Computed values

formula, symmetry, system, expt., theory, remark, result
Ba5Ag, P4/mmm, "Pt substituting for Ag, 1 in 4", -, r²SCAN+SOC, doubtful: it includes the strain energy of another functional's geometry, substitution energy -1.02 eV
Ti2B2C, "R-3m, #166", -, -, r²SCAN, -, density ρ 4.68 g/cc; energy relative to the most stable decomposition products 9 meV/atom; E_coh 6.93 eV per atom; total DOS at the Fermi energy 0.10 per eV per atom
LaFe4B4, "P42/n, #86", -, -, r²SCAN, -, calculated band gap 0.00 eV
distorted perovskite SrHfS3, -, -, -, HSE, -, calculated minimum direct band gap 2.31 eV; calculated electronic band gap Eg with SOC included 2.21 eV
FeCl2F2, "Cmmm, #65", -, -, r²SCAN+U+rVV10, -, electron band mass 0.66 m_e
CsCl-type SrTe, -, -, -, r²SCAN+rVV10, -, bulk/shear modulus ratio 2.46; longitudinal sound velocity vL 3.40 km s⁻¹; transverse elastic wave velocity vt 1.75 km s⁻¹; average sound velocity 1.96 km s⁻¹; θ_Debye 181 K; glass limit of κ_lat 0.37 W/mK
Nb6PtSn, Pm-3, -, -, GGA-PBEsol, -, density of states within about 0.2 eV of the Fermi energy 1.444 states/eV per atom; isotropic shear modulus μ (Hill approximation) 68.11 GPa; Young's modulus (Voigt–Reuss–Hill average) 183.2 GPa; elastic tensor component C11 340.2 GPa; elastic tensor component C12 124.4 GPa; elastic tensor component C44 49.63 GPa
VCoIr6, "P4/mmm, #123", -, -, r²SCAN, -, orbital-resolved DOS at EF for V 3d (eV⁻¹ per V atom) 0.79; orbital-resolved DOS at EF for Co 3d (eV⁻¹ per Co atom) 1.25; orbital-resolved DOS at EF for Ir 5d (eV⁻¹ per Ir atom) 0.62
CoFeAlSe4, P4122, -, -, r²SCAN, -, net magnetic moment μ 0.00 μB per atom
Rb2HgO2, I4/mmm, at 300 K, -, r²SCAN, -, 50% thermal conductivity accumulation frequency at 100 nm grain size 43 cm⁻¹; 90% thermal conductivity accumulation frequency at 100 nm grain size 103 cm⁻¹
Rh2IrInB, "P4/mmm, #123", -, -, r²SCAN, -, average QTAIM atomic volume of Rh 15.7 Å^3; average QTAIM atomic volume of Ir 18.1 Å^3; average QTAIM atomic volume of In 14.7 Å^3; average QTAIM atomic volume of B 5.8 Å^3
monoclinic ZnWO4, -, -, bulk modulus 153 GPa (ultrasonic velocities), HSE06+D3, -, B0 165 GPa
EuNi5, "P6/mmm, #191", -, -, r²SCAN, -, bare conduction-electron plasma energy Ep 4.09 eV; smallest principal value of unscreened ħω_p 3.87 eV; −ε1/ε2 at 633 nm 0.29; solar absorptivity of the opaque material 36 %; VLT (10 nm film) 22 %; interband ε2 averaged over 800–2500 nm 38
Ag2AuIn, I-4m2, -, -, r²SCAN, -, shortest Ag–Ag distance 2.93 Å; Ag–Au nearest-neighbor distance 2.93 Å; Ag–In nearest-neighbor distance 2.93 Å
arsenopyrite-type RuSbTe, -, -, -, r²SCAN, -, formation energy from the elements -0.36 eV per atom
a-Al0.72Si0.22Ba0.06O1.58, -, -, -, r²SCAN, a learned potential made the glass, εs 7.523